{"formula": "Ti2V2GeSi(101) surface", "sg": "P4mm, no. 99", "case": "terminated by a half-occupied layer of Ti, with V beneath and, on the other side, terminated by a half-occupied layer of Ti, with Ti and V beneath", "xc": "r2SCAN", "mean surface energy [J/m²]": 2.84, "mean tensile surface stress averaged over directions [N/m]": 1.0}
{"formula": "Ta3N5", "sg": "Cmcm, no. 63", "xc": "MS2", "lattice constant a [Å]": 3.879, "lattice constant b [Å]": 10.226, "lattice constant c [Å]": 10.248, "measured": "a = 3.886, b = 10.212, c = 10.262 Å (diffraction, on the paper's own axes)"}
{"formula": "cubic perovskite ScRh3B", "xc": "HSE06", "density of states within about 0.4 eV of the Fermi level [states/eV per atom]": 0.413}
{"formula": "Sn5SSe5Te4", "sg": "P3m1, no. 156", "xc": "r2SCAN", "density of states within about 0.4 eV of the Fermi level [states/eV per atom]": 0.235}
{"formula": "SrCd2Br6·8H2O", "sg": "P21212, no. 18", "xc": "r²SCAN + SOC", "valence spin splitting [meV]": 0.00, "conduction spin splitting [meV]": 0.00}
{"formula": "beta-LiSn(001) surface", "sg": "I41/amd, no. 141", "case": "4.3-Å-thick slab", "xc": "r²SCAN+SOC", "work function [eV]": 4.0}
{"formula": "YMnInTe3", "sg": "Pnma, no. 62", "xc": "r²SCAN+rVV10", "field gradient Vzz (In) [×10²¹ V/m²]": -1.58, "field gradient's asymmetry (In)": 0.17, "quadrupole coupling size (In) [MHz]": 29.6, "highest NQR line (In) [MHz]": 4.92}
{"formula": "YPt2GaSi", "sg": "P4/nmm, no. 129", "xc": "r2SCAN", "energy of formation [eV/atom]": -1.1}
{"formula": "KC2N2I", "sg": "C2/m", "xc": "r²SCAN+rVV10 shifted to the HSE06 gap", "refractive index at 589 nm (along b)": 1.54, "refractive index at 589 nm (at 28° from a)": 1.54, "refractive index at 589 nm (at 23° from c)": 2.14}
{"formula": "Pt5Al", "sg": "C2/m, no. 12", "xc": "r2SCAN", "states at Fermi level with spin-orbit coupling [per eV per atom]": 0.75, "cohesive energy with spin-orbit coupling [eV/atom]": 5.32}
{"formula": "CuGeO3", "sg": "R-3, no. 148", "case": "Cu–Ge exchange defect, charge: 0", "xc": "r2SCAN", "energy to exchange two nearby atoms [eV]": 3.78}
{"formula": "amorphous C62N16Si14H8 at 2.370 g/cm³", "xc": "r²SCAN+rVV10", "remark": "a learned potential made the glass", "harmonic heat capacity (500 K) [J/(g K)]": 1.19, "harmonic heat capacity (600 K) [J/(g K)]": 1.31}
{"formula": "Ba2TiO4", "sg": "P21/c, no. 14", "case": "interstitial oxygen (O_i)", "xc": "DD-RSH-CAM", "transition level above valence band (+2/+1) [eV]": 1.68, "transition level below conduction band (+2/+1) [eV]": 5.62, "transition level above valence band (+1/0) [eV]": 1.77, "transition level below conduction band (+1/0) [eV]": 5.54, "transition level above valence band (0/-2) [eV]": 3.75, "transition level below conduction band (0/-2) [eV]": 3.55}
{"formula": "Zr3RuIr2Ga3", "sg": "P-62m, no. 189", "xc": "r2SCAN", "mean Bader basin volume (Zr) [Å³]": 13.2, "mean Bader basin volume (Ru) [Å³]": 19.8, "mean Bader basin volume (Ir) [Å³]": 23.4, "mean Bader basin volume (Ga) [Å³]": 15.2}
{"formula": "Sc5AsSe5", "sg": "C2/m, no. 12", "xc": "r2SCAN", "width of the clear window above the lowest plasmon [eV]": 0.00, "width of the hyperbolic range of photon energy [eV]": 0.00, "chroma C*": 11, "lightness L*": 56, "redness a*": -2, "yellowness b*": -11}
{"formula": "PbYCuS3", "sg": "Pnma, no. 62", "case": "T = 300 K", "xc": "r2SCAN", "median speed (heat carriers along the worst direction) [km/s]": 1.2, "median lifetime (heat carriers along the worst direction) [ps]": 8.3}
{"formula": "ε-FeSi", "sg": "P213, no. 198", "xc": "r²SCAN+rVV10", "calculated band gap [eV]": 0.0, "measured": "band gap = 0.06 eV (B20, approximate value)"}
{"formula": "Na4Ac3NpS8", "sg": "R-3m, no. 166", "xc": "r²SCAN+rVV10", "effective density of valence states at 300 K [per cm³]": 4.7e+20, "distance to the next valence band of its spin [eV]": 0.00, "distance to the valence top of the other spin [eV]": 1.62}
{"formula": "SrAu9In2", "sg": "R-3m, no. 166", "xc": "r2SCAN", "states at Fermi level with spin-orbit coupling [per eV per atom]": 0.32}
{"formula": "W3SiN5", "sg": "P312, no. 149", "xc": "r2SCAN", "energy of formation [eV/atom]": -0.7}
{"formula": "Hf5ZrNb2Mn11", "sg": "Pm", "case": "double counting: fixed, bands: r2scan, kelvin: 600", "xc": "r²SCAN+DMFT at 600 K with a fixed double counting", "magnetic ions' share of the states at the poorer edge of the gap by DMFT, taken as 0 if there is no gap or a wide band sets it [%]": 0.00}
{"formula": "BaPt(AsO4)2", "sg": "C2/m, no. 12", "xc": "r2SCAN", "strongest infrared line [cm-1]": 723, "strongest infrared line's intensity [km/mol]": 2153, "total infrared intensity [km/mol]": 7268, "highest polar longitudinal frequency [cm-1]": 903}
{"formula": "tetragonal SnO2(100) on a tetragonal SrO2(001) substrate", "xc": "r²SCAN+rVV10", "work of separation [J/m²]": 0.350, "shortest distance across [Å]": 2.54, "interface dipole [eV]": 0.966}
{"formula": "α-RuP4", "sg": "P21/c", "case": "electrons", "xc": "r²SCAN + SOC", "remark": "The undoped crystal's own electrons and holes change the coefficient by 10 μV/K or more up to 10¹⁹ per cm³ at 900 K, and the second set's often at heavier doping and lower temperature too. Those values hang on the gap, and on giving electrons and holes the same relaxation time. r2SCAN usually makes a gap too narrow. HSE06 gives these bands a gap of 1.49 eV", "highest power factor over relaxation time (300 K) [×10¹⁰ W/(m K² s)]": 33, "highest power factor over relaxation time (600 K) [×10¹⁰ W/(m K² s)]": 71, "highest power factor over relaxation time (900 K) [×10¹⁰ W/(m K² s)]": 93}